DFT results

| Formula | Space group | Case | Theory | Remark | Result | lab value |
|---|---|---|---|---|---|---|
| Ni3Sb4O6F6 | I-43m, #217 | neutral V_O, μ_O at the O-rich limit | r²SCAN+U | - | change of net moment 0.0 μB | - |
| Ca3Pt9SiB2 | P-3m1, #164 | - | r²SCAN | - | mean interband ε2 from 800 to 2500 nm 25 | - |
| Ba2PdAg3Sn4 | P-4m2 | - | r²SCAN | - | resistivity times mean free path along worst axis 52.0 ×10⁻¹⁶ Ω m² | - |
| indium iron fluoride InFeF6 | P-1, #2 | - | MS1 | - | magnetic moment 0.00 μB/atom | - |
| In4NP2As | P1 | Ru substituting for In (site 3 of 4), 1 in 16 | r²SCAN | - | lattice constant a 4.114 Å; lattice constant b 6.967 Å; lattice constant c 6.965 Å; mean distance from the doped site to its 4 nearest neighbours 2.129 Å; change in volume per atom -0.112 % | - |
| cobalt bismuth sulfide CoBiS4 | C2/m, #12 | - | rVV10 | without LO-TO splitting | highest zone-center phonon 300 cm-1 | - |
| rubidium strontium uranium bromide RbSrUBr6 | P-31c, #163 | - | r²SCAN+U | - | mean Bader basin volume (Rb) 30.9 Å³; mean Bader basin volume (Sr) 19.8 Å³; mean Bader basin volume (U) 23.0 Å³; mean Bader basin volume (Br) 46.3 Å³ | - |
| β-Co | - | - | MEAM (force field) | - | volume 11.1 Å³/atom | volume 11.13 Å³/atom (diffraction) |
| Sc-Mg-In compound Sc6MgIn5 | Immm, #71 | - | r²SCAN | - | mean Bader basin volume (Sc) 13.9 Å³; mean Bader basin volume (Mg) 10.2 Å³; mean Bader basin volume (In) 34.8 Å³ | - |
| Ir(111) on Mo2N(001) (anti-anatase structure) | - | - | r²SCAN+rVV10 | - | spacing 2.18 Å | - |
| Zr5Sb3Se | P6_3/mcm, #193 | (30-34) slab | r²SCAN | - | work function 3.73 eV | - |
| manganese gallium silicide Mn2Ga2Si | P-3m1, #164 | spin-paired calculation | LDA | - | density of states within about 0.4 eV of the Fermi level 1.267 states/eV per atom | - |
| Ti3Mn3GeSi2 | P-62m, #189 | - | r²SCAN | - | calculated band gap 0.00 eV | - |
| Ca3CoIrO6 | C2/c | - | r²SCAN+U | - | field gradient Vzz (Co) -4.00 ×10²¹ V/m²; field gradient's asymmetry (Co) 0.13; quadrupole coupling size (Co) 40.7 MHz; highest NQR line (Co) 8.70 MHz | - |
| zirconium cobalt phosphide ZrCo2P2 | P-3m1, #164 | - | GGA-PBEsol | doubtful: the average over energy may be far from the value at the Fermi level itself, and can even change the other way | density of states within about 0.2 eV of the Fermi level 0.811 states/eV per atom | - |
| barium manganese arsenide BaMn2As2 | I4/mmm, #139 | - | r²SCAN | - | electron mass (in the ab plane) 0.29 m_e; electron mass (along c) 0.97 m_e | - |